Computed values

Task: estimate the r²SCAN result for Be₅Hf in P6/mmm, no. 191.
Answer: lowest optical phonon at the zone centre (negative if imaginary) 251.6 cm⁻¹, mean linear thermal expansion coefficient at 300 K 8.250 10⁻⁶/K, mean Grüneisen parameter at 300 K 1.209, heat capacity at constant pressure at 300 K 102.00 J/(mol K) and entropy at 298.15 K 82.56 J/(mol K)

Task: estimate the PET-OMAD-S (machine-learned potential) result for InMgSc₂ in Fm-3m, no. 225.
Answer: lowest optical phonon at the zone centre (negative if imaginary) 157.1 cm⁻¹, mean linear thermal expansion coefficient at 300 K 15.87 10⁻⁶/K, mean Grüneisen parameter at 300 K 1.573, heat capacity at constant pressure at 300 K 96.24 J/(mol K) and entropy at 298.15 K 137.92 J/(mol K)

Q: What does PBEsol give for Ta₃W₅ in Im-3m, no. 229?
A: The lowest optical phonon at the zone centre (negative if imaginary) is 142.2 cm⁻¹, the mean linear thermal expansion coefficient at 300 K is 4.979 10⁻⁶/K, the mean Grüneisen parameter at 300 K is 1.710, the heat capacity at constant pressure at 300 K is 194.08 J/(mol K) and the entropy at 298.15 K is 268.72 J/(mol K).

Task: estimate the PET-OMAD-S (machine-learned potential) result for IrMoTi₂ in Fm-3m, no. 225.
Answer: lowest optical phonon at the zone centre (negative if imaginary) 181.9 cm⁻¹, mean linear thermal expansion coefficient at 300 K 7.866 10⁻⁶/K, mean Grüneisen parameter at 300 K 1.826, heat capacity at constant pressure at 300 K 93.44 J/(mol K) and entropy at 298.15 K 116.32 J/(mol K)

Q: What does r²SCAN give for B4P2AsSb in P-4m2?
A: The lowest optical phonon at the zone centre (negative if imaginary) is 131.4 cm⁻¹, the mean linear thermal expansion coefficient at 300 K is 3.828 10⁻⁶/K, the thermal expansion coefficient across the c axis at 300 K is 3.738 10⁻⁶/K, the thermal expansion coefficient along the c axis at 300 K is 4.008 10⁻⁶/K, the mean Grüneisen parameter at 300 K is 0.821 and the heat capacity at constant pressure at 300 K is 131.60 J/(mol K).

Task: estimate the PBEsol result for AsIn₂P in P-4m2, no. 115.
Answer: lowest optical phonon at the zone centre (negative if imaginary) 48.76 cm⁻¹, mean linear thermal expansion coefficient at 300 K 4.819 10⁻⁶/K, mean Grüneisen parameter at 300 K 0.613, heat capacity at constant pressure at 300 K 93.16 J/(mol K) and entropy at 298.15 K 142.80 J/(mol K)

Experiment gives Pb (Fm-3m) a linear thermal expansion coefficient of 29 10⁻⁶/K (typical value), a linear thermal expansion coefficient of 28.9 10⁻⁶/K (298 K, CRC Handbook value) and a Grüneisen parameter of 2.73 (298 K, from thermal expansion data). Experiment gives Pb (fcc, Fm-3m) a heat capacity of 26.9 J/(mol K) (293 K). Experiment gives Pb (phase not stated) a linear thermal expansion coefficient of 29 10⁻⁶/K (polycrystal, approximate mean value).
Task: estimate the PBEsol result for hcp Pb (hexagonal close-packed starting structure).
Answer: lowest optical phonon at the zone centre (negative if imaginary) 27.35 cm⁻¹, mean linear thermal expansion coefficient at 300 K 25.46 10⁻⁶/K, thermal expansion coefficient across the c axis at 300 K 27.40 10⁻⁶/K, thermal expansion coefficient along the c axis at 300 K 21.60 10⁻⁶/K, mean Grüneisen parameter at 300 K 2.621 and heat capacity at constant pressure at 300 K 26.70 J/(mol K)

Task: estimate the PET-OMAD-S (machine-learned potential) result for half-Heusler LuNiSb (under 4 GPa).
Answer: lowest optical phonon at the zone centre (negative if imaginary) 166.4 cm⁻¹, mean linear thermal expansion coefficient at 300 K 9.460 10⁻⁶/K, mean Grüneisen parameter at 300 K 1.532, heat capacity at constant pressure at 300 K 72.42 J/(mol K) and entropy at 298.15 K 107.55 J/(mol K)

Task: estimate the r²SCAN result for CuGaSn in F-43m.
Answer: lowest optical phonon at the zone centre (negative if imaginary) 127.2 cm⁻¹, mean linear thermal expansion coefficient at 300 K 18.75 10⁻⁶/K, mean Grüneisen parameter at 300 K 2.059, heat capacity at constant pressure at 300 K 75.66 J/(mol K) and entropy at 298.15 K 122.25 J/(mol K)

Q: What does PBEsol give for AlLu₃N in Pm-3m, no. 221?
A: The lowest optical phonon at the zone centre (negative if imaginary) is 107.5 cm⁻¹, the mean linear thermal expansion coefficient at 300 K is 8.185 10⁻⁶/K, the mean Grüneisen parameter at 300 K is 1.325, the heat capacity at constant pressure at 300 K is 115.00 J/(mol K) and the entropy at 298.15 K is 165.25 J/(mol K).

Q: What does r²SCAN give for HfO₈SiSn₂ in C2/m, no. 12?
A: The lowest optical phonon at the zone centre (negative if imaginary) is 78.38 cm⁻¹, the mean linear thermal expansion coefficient at 300 K is 3.222 10⁻⁶/K, the mean Grüneisen parameter at 300 K is 0.808, the heat capacity at constant pressure at 300 K is 213.0 J/(mol K) and the entropy at 298.15 K is 193.2 J/(mol K).

Task: estimate the PBEsol result for AuLaOS in Cmme, no. 67.
Answer: lowest optical phonon at the zone centre (negative if imaginary) 38.61 cm⁻¹, mean linear thermal expansion coefficient at 300 K 11.48 10⁻⁶/K, mean Grüneisen parameter at 300 K 1.473, heat capacity at constant pressure at 300 K 91.44 J/(mol K) and entropy at 298.15 K 131.44 J/(mol K)

Task: estimate the PET-OMAD-S (machine-learned potential) result for AgS₂Sc in P-42₁m, no. 113.
Answer: lowest optical phonon at the zone centre (negative if imaginary) 50.42 cm⁻¹, mean linear thermal expansion coefficient at 300 K 13.80 10⁻⁶/K, thermal expansion coefficient across the c axis at 300 K 25.20 10⁻⁶/K, thermal expansion coefficient along the c axis at 300 K -8.996 10⁻⁶/K, mean Grüneisen parameter at 300 K 1.516 and heat capacity at constant pressure at 300 K 93.92 J/(mol K)

Q: What does r²SCAN give for CdHgSSe in Pmm2, no. 25?
A: The lowest optical phonon at the zone centre (negative if imaginary) is 25.49 cm⁻¹, the mean linear thermal expansion coefficient at 300 K is 2.820 10⁻⁶/K, the mean Grüneisen parameter at 300 K is 0.325, the heat capacity at constant pressure at 300 K is 95.24 J/(mol K) and the entropy at 298.15 K is 175.72 J/(mol K).

Q: What does PET-OMAD-S (machine-learned potential) give for In₂Te₅ in I4/m, no. 87?
A: The lowest optical phonon at the zone centre (negative if imaginary) is 38.45 cm⁻¹, the mean linear thermal expansion coefficient at 300 K is 15.04 10⁻⁶/K, the thermal expansion coefficient across the c axis at 300 K is 9.554 10⁻⁶/K, the thermal expansion coefficient along the c axis at 300 K is 26.01 10⁻⁶/K, the mean Grüneisen parameter at 300 K is 0.844 and the heat capacity at constant pressure at 300 K is 172.62 J/(mol K).

Task: estimate the r²SCAN result for Al₃Ga₂N₅ in Imm2, no. 44.
Answer: lowest optical phonon at the zone centre (negative if imaginary) 156.8 cm⁻¹, mean linear thermal expansion coefficient at 300 K 3.053 10⁻⁶/K, mean Grüneisen parameter at 300 K 0.771, heat capacity at constant pressure at 300 K 159.7 J/(mol K) and entropy at 298.15 K 124.5 J/(mol K)

Task: estimate the PBEsol result for InO₄V in Cmcm, no. 63.
Answer: lowest optical phonon at the zone centre (negative if imaginary) 101.9 cm⁻¹, mean linear thermal expansion coefficient at 300 K 4.813 10⁻⁶/K, mean Grüneisen parameter at 300 K 0.479, heat capacity at constant pressure at 300 K 111.42 J/(mol K) and entropy at 298.15 K 118.02 J/(mol K)

When CuGaSe2 (chalcopyrite, I-42d) at ambient pressure is measured, the linear thermal expansion coefficient is 5.2 10⁻⁶/K (along c, 300 to 670 K).
Task: estimate the PET-OMAD-S (machine-learned potential) result for chalcopyrite CuGaSe₂ (under 0.5 GPa).
Answer: lowest optical phonon at the zone centre (negative if imaginary) 58.87 cm⁻¹, mean linear thermal expansion coefficient at 300 K 7.676 10⁻⁶/K, mean Grüneisen parameter at 300 K 0.868, heat capacity at constant pressure at 300 K 95.04 J/(mol K) and entropy at 298.15 K 146.96 J/(mol K)

Task: estimate the PBEsol result for Pd₂SSe in P-4m2, no. 115.
Answer: lowest optical phonon at the zone centre (negative if imaginary) 98.52 cm⁻¹, mean linear thermal expansion coefficient at 300 K 3.236 10⁻⁶/K, mean Grüneisen parameter at 300 K 0.472, heat capacity at constant pressure at 300 K 91.64 J/(mol K) and entropy at 298.15 K 129.04 J/(mol K)

Measurements on CrSi2 (P6222) find a linear thermal expansion coefficient of 13 10⁻⁶/K (hexagonal), a linear thermal expansion coefficient of 9.2 10⁻⁶/K (in the basal plane, 293 to 873 K), a linear thermal expansion coefficient of 7.4 10⁻⁶/K (along c, 293 to 873 K), a Grüneisen parameter of 2 (295 K, approximate) and a heat capacity of 63.58 J/(mol K) (298.15 K).
Task: estimate the r²SCAN result for C40 CrSi₂.
Answer: lowest optical phonon at the zone centre (negative if imaginary) 210.6 cm⁻¹, mean linear thermal expansion coefficient at 300 K 7.292 10⁻⁶/K, thermal expansion coefficient across the c axis at 300 K 7.804 10⁻⁶/K, thermal expansion coefficient along the c axis at 300 K 6.268 10⁻⁶/K, mean Grüneisen parameter at 300 K 1.669 and heat capacity at constant pressure at 300 K 60.81 J/(mol K)

Measurements on InP (F-43m) find a Grüneisen parameter of 0.6 (high-temperature value, thermal expansion), a heat capacity of 47.28 J/(mol K) and a standard entropy of 59.8 J/(mol K) (298.15 K, evaluated compilation). Measurements on InP (zincblende, F-43m) find a linear thermal expansion coefficient of 4.5 10⁻⁶/K (298 K).
Q: What does r²SCAN give for InP in P4₂/mnm, no. 136?
A: The lowest optical phonon at the zone centre (negative if imaginary) is 17.96 cm⁻¹, the mean linear thermal expansion coefficient at 300 K is 4.236 10⁻⁶/K, the mean Grüneisen parameter at 300 K is 0.571, the heat capacity at constant pressure at 300 K is 45.38 J/(mol K) and the entropy at 298.15 K is 64.56 J/(mol K).

Task: estimate the PBEsol result for GeSi in Pmma, no. 51.
Answer: lowest optical phonon at the zone centre (negative if imaginary) 94.26 cm⁻¹, mean linear thermal expansion coefficient at 300 K 4.001 10⁻⁶/K, mean Grüneisen parameter at 300 K 0.579, heat capacity at constant pressure at 300 K 43.22 J/(mol K) and entropy at 298.15 K 51.52 J/(mol K)

Experimentally, PbCl2 (Pnma) has a linear thermal expansion coefficient of 31 10⁻⁶/K (293 to 393 K), a heat capacity of 77.1 J/(mol K) (C23, 298.15 K) and a standard entropy of 136.4 J/(mol K) (C23, 298 K).
Q: What does PET-OMAD-S (machine-learned potential) give for cotunnite (PbCl2) in Pnma?
A: The lowest optical phonon at the zone centre (negative if imaginary) is 23.10 cm⁻¹, the mean linear thermal expansion coefficient at 300 K is 24.19 10⁻⁶/K, the mean Grüneisen parameter at 300 K is 1.167, the heat capacity at constant pressure at 300 K is 74.55 J/(mol K) and the entropy at 298.15 K is 136.08 J/(mol K).

Measurements on O2Sn (P42/mnm) find a Grüneisen parameter of 0.88, a heat capacity of 53.2 J/(mol K) (298.15 K) and a standard entropy of 49 J/(mol K) (298 K). Measurements on O2Sn (tetragonal, P42/mnm) find a linear thermal expansion coefficient of 4 10⁻⁶/K.
Task: estimate the r²SCAN result for pyrite-type O₂Sn in Pa-3, no. 205.
Answer: lowest optical phonon at the zone centre (negative if imaginary) 109.8 cm⁻¹, mean linear thermal expansion coefficient at 300 K 4.645 10⁻⁶/K, mean Grüneisen parameter at 300 K 1.156, heat capacity at constant pressure at 300 K 55.65 J/(mol K) and entropy at 298.15 K 52.38 J/(mol K)

Task: estimate the PBEsol result for Al₂NbRh in P4/mmm, no. 123.
Answer: lowest optical phonon at the zone centre (negative if imaginary) 143.2 cm⁻¹, mean linear thermal expansion coefficient at 300 K 8.143 10⁻⁶/K, mean Grüneisen parameter at 300 K 1.697, heat capacity at constant pressure at 300 K 91.16 J/(mol K) and entropy at 298.15 K 102.64 J/(mol K)

Q: What does PBEsol give for AlN₄Sc₃ in Cmmm, no. 65?
A: The lowest optical phonon at the zone centre (negative if imaginary) is 176.0 cm⁻¹, the mean linear thermal expansion coefficient at 300 K is 8.486 10⁻⁶/K, the mean Grüneisen parameter at 300 K is 1.908, the heat capacity at constant pressure at 300 K is 150.80 J/(mol K) and the entropy at 298.15 K is 119.12 J/(mol K).

Q: What does PBEsol give for CHfNNb in P4/mmm, no. 123?
A: The lowest optical phonon at the zone centre (negative if imaginary) is 174.6 cm⁻¹, the mean linear thermal expansion coefficient at 300 K is 5.843 10⁻⁶/K, the thermal expansion coefficient across the c axis at 300 K is 5.514 10⁻⁶/K, the thermal expansion coefficient along the c axis at 300 K is 6.500 10⁻⁶/K, the mean Grüneisen parameter at 300 K is 1.849 and the heat capacity at constant pressure at 300 K is 77.72 J/(mol K).

Q: What does PET-OMAD-S (machine-learned potential) give for AuCaSbSr in F-43m, no. 216?
A: The lowest optical phonon at the zone centre (negative if imaginary) is 44.83 cm⁻¹, the mean linear thermal expansion coefficient at 300 K is 23.94 10⁻⁶/K, the mean Grüneisen parameter at 300 K is 2.171, the heat capacity at constant pressure at 300 K is 102.20 J/(mol K) and the entropy at 298.15 K is 196.52 J/(mol K).

Task: estimate the r²SCAN result for GaAl5N5Sb in R3.
Answer: lowest optical phonon at the zone centre (negative if imaginary) 116.0 cm⁻¹, mean linear thermal expansion coefficient at 300 K 4.387 10⁻⁶/K, mean Grüneisen parameter at 300 K 0.838, heat capacity at constant pressure at 300 K 215.8 J/(mol K) and entropy at 298.15 K 189.0 J/(mol K)

Task: estimate the r²SCAN result for CaHgO₂ in R-3m, no. 166.
Answer: lowest optical phonon at the zone centre (negative if imaginary) 115.5 cm⁻¹, mean linear thermal expansion coefficient at 300 K 8.315 10⁻⁶/K, thermal expansion coefficient across the c axis at 300 K 11.34 10⁻⁶/K, thermal expansion coefficient along the c axis at 300 K 2.261 10⁻⁶/K, mean Grüneisen parameter at 300 K 0.862 and heat capacity at constant pressure at 300 K 83.64 J/(mol K)

Task: estimate the PBEsol result for Ca₂SeTe in P-6m2, no. 187.
Answer: lowest optical phonon at the zone centre (negative if imaginary) 65.95 cm⁻¹, mean linear thermal expansion coefficient at 300 K 11.20 10⁻⁶/K, thermal expansion coefficient across the c axis at 300 K 9.300 10⁻⁶/K, thermal expansion coefficient along the c axis at 300 K 14.99 10⁻⁶/K, mean Grüneisen parameter at 300 K 1.015 and heat capacity at constant pressure at 300 K 96.84 J/(mol K)

Q: What does PBEsol give for Al₂InN₃ in Cmc2₁, no. 36?
A: The lowest optical phonon at the zone centre (negative if imaginary) is 126.2 cm⁻¹, the mean linear thermal expansion coefficient at 300 K is 3.465 10⁻⁶/K, the mean Grüneisen parameter at 300 K is 0.795, the heat capacity at constant pressure at 300 K is 100.80 J/(mol K) and the entropy at 298.15 K is 84.90 J/(mol K).